DFT results

[r²SCAN] SrPt3Rh4O12 in Im-3: Curie point Tc = 63 K, magnetic ordering temperature in the mean-field approximation = 75 K, asymptotic Curie temperature = 75 K, spin-wave bandwidth = 93 meV
[r²SCAN] K3Be2F8 in R-3m, rhombohedral: Curie point Tc = 35 K, magnetic ordering temperature in the mean-field approximation = 94 K, asymptotic Curie temperature = 93 K, spin-wave bandwidth = 648 meV
[r²SCAN+U] CaCr2O4 in Fd-3m, cubic: Curie point Tc = 24 K, magnetic ordering temperature in the mean-field approximation = 43 K, asymptotic Curie temperature = 43 K, spin-wave bandwidth = 12 meV, spin wave stiffness D = 5.8 meV Å², magnetic exchange stiffness (Aex) = 0.17 pJ/m [lab value: CaCr2O4 (Pmmn): Curie-Weiss temperature = -564 K (from a Curie–Weiss fit, on a single crystal)]
[r²SCAN] Y5Pd2Zn in I4/mcm: Curie point Tc = 13 K, magnetic ordering temperature in the mean-field approximation = 17 K, asymptotic Curie temperature = 16 K, spin-wave bandwidth = 125 meV
[r²SCAN] Ba3AgPdO6 in R-3c, rhombohedral: Curie point Tc = 42 K, magnetic ordering temperature in the mean-field approximation = 98 K, asymptotic Curie temperature = 98 K, spin-wave bandwidth = 106 meV
[r²SCAN] CuV2S4 in F-43m, cubic: Curie point Tc = 321 K, magnetic ordering temperature in the mean-field approximation = 587 K, asymptotic Curie temperature = 587 K, spin-wave bandwidth = 277 meV, spin wave stiffness D = 388 meV Å², magnetic exchange stiffness (Aex) = 3.9 pJ/m
[r²SCAN] Ca5Sn3 in I4/mcm: Curie point Tc = 61 K, magnetic ordering temperature in the mean-field approximation = 85 K, asymptotic Curie temperature = 85 K
[r²SCAN] Zr4Co3Rh in Pm, monoclinic: Curie point Tc = 127 K, magnetic ordering temperature in the mean-field approximation = 187 K
[r²SCAN] VCrAl in I4mm, tetragonal: Curie point Tc = 1940 K, magnetic ordering temperature in the mean-field approximation = 2930 K, asymptotic Curie temperature = -4700 K, spin-wave bandwidth = 862 meV
[r²SCAN+U+rVV10] Na2LiCrBr6 in R3, rhombohedral: Curie point Tc = 4.8 K, magnetic ordering temperature in the mean-field approximation = 6.3 K, asymptotic Curie temperature = 6.3 K, spin-wave bandwidth = 1.5 meV, spin wave stiffness D = 8.8 meV Å², magnetic exchange stiffness (Aex) = 0.04 pJ/m
[r²SCAN+U] BaV(SO4)2 in R-3, rhombohedral: Curie point Tc = 2.0 K, magnetic ordering temperature in the mean-field approximation = 3.6 K, asymptotic Curie temperature = 3.6 K, spin-wave bandwidth = 0.92 meV, spin wave stiffness D = 1.3 meV Å², magnetic exchange stiffness (Aex) = 0.01 pJ/m
[r²SCAN] Ni6PtSb in Fm-3m, cubic: Curie point Tc = 350 K, magnetic ordering temperature in the mean-field approximation = 418 K, asymptotic Curie temperature = 408 K, spin-wave bandwidth = 799 meV